First-principles data

DFT-r2SCAN predicts that CoRuTe4 (#14) has a V/N of 22.1 Å³/atom.
r2SCAN+rVV10 gives Ge2PbSnTe6 (#149) (under biaxial strain of +0.5% in the (0001) plane) (remark: without LO-TO splitting) a highest optical phonon frequency at Γ of 272 cm^-1.
SCAN predicts that cubic perovskite BaNbO3 (Pm-3m) has a V/N of 14.0 Å³/atom. Measurements on it find a volume of 13.18 Å³/atom (diffraction).
DFT-r2SCAN gives As3Ca2Ni4Sn (#115) a density of states at the Fermi level of 0.58 per eV per atom.
r2SCAN+rVV10 and r2SCAN gives Ba2HgS5 (#62) a strongest infrared line wavenumber of 355 cm^-1, an infrared intensity I_IR of the strongest IR-active phonon of 228 km/mol, a ΣI_IR of 1460 km/mol and a highest polar longitudinal optical phonon frequency of 465 cm^-1.
DFT-r2SCAN gives RhScZr (#63) an unscreened plasma energy of the conduction electrons of 3.93 eV, a lowest principal unscreened plasma frequency of 2.61 eV, a first (lowest) plasmon energy of 13.82 eV, a plasmonic quality factor −ε_1/ε_2 at 633 nm of 0.23, a fraction of incident sunlight absorbed by an opaque specimen of 40 % and a visible transmittance T_vis at a film thickness of 10 nm of 25 %.
r2SCAN + SOC predicts that CuS3ScSr (#63) (remark: The undoped crystal's own electrons and holes change the coefficient by 10 μV/K or more up to 10¹⁸ per cm³ at 900 K, and the second set's often at heavier doping and lower temperature too. Those values hang on the gap, and on giving electrons and holes the same relaxation time. r2SCAN usually makes a gap too narrow) has an intrinsic a-axis conductivity per unit relaxation time (σ_a/τ) at T = 600 K of 0.00012 ×10¹⁸ per Ω m s, an intrinsic a-axis conductivity per unit relaxation time (σ_a/τ) at T = 900 K of 0.0094 ×10¹⁸ per Ω m s, a σ_b/τ (undoped, 600 K) of 3.3e-05 ×10¹⁸ per Ω m s, a σ_b/τ (undoped, 900 K) of 0.0025 ×10¹⁸ per Ω m s, an intrinsic c-axis conductivity per unit relaxation time (σ_c/τ) at T = 600 K of 4.5e-05 ×10¹⁸ per Ω m s and an intrinsic c-axis conductivity per unit relaxation time (σ_c/τ) at T = 900 K of 0.0038 ×10¹⁸ per Ω m s.
DFT-r2SCAN gives La2IrSn4 (Amm2) an interband ε_2 at 3 eV of 14 and an interband ε_2 at 5 eV of 8.5.
r2SCAN+rVV10 gives HgNSi (#164) (wavelength: 633, thickness: 10) a lowest plasma energy ħω_p over all polarisations of 1.00 eV, an E_p,mid/E_p,max of the three principal plasma energies of 1, a spectral width of the transparent region above the lowest plasmon frequency of 0.00 eV, an optical reflectivity at a wavelength of 633 nm of 63 %, a plasmonic quality factor −ε_1/ε_2 at 633 nm of 1.99 and a L* value of 83.
r2SCAN+U gives Sc6NpO12 (R-3) an O 2p electron count per atom (filled states) of 4.8 and a centre of gravity of the occupied O 2p states with respect to the top of the valence band of -2.01 eV.
DFT-HSE06 gives K2Li2S4Th (#12) a calculated band-gap energy of 3.53 eV.
DFT-r2SCAN predicts that MnPt4Zn5 (#51) has a Mn 3d electron count per atom (filled states) of 5.7, an occupied Mn 3d band centre relative to E_F of -3.34 eV, a Pt 5d electron count per atom (filled states) of 9.3, an occupied Pt 5d band centre relative to E_F of -3.40 eV, a Zn 3d electron count per atom (filled states) of 10 and an occupied Zn 3d band centre relative to E_F of -7.51 eV.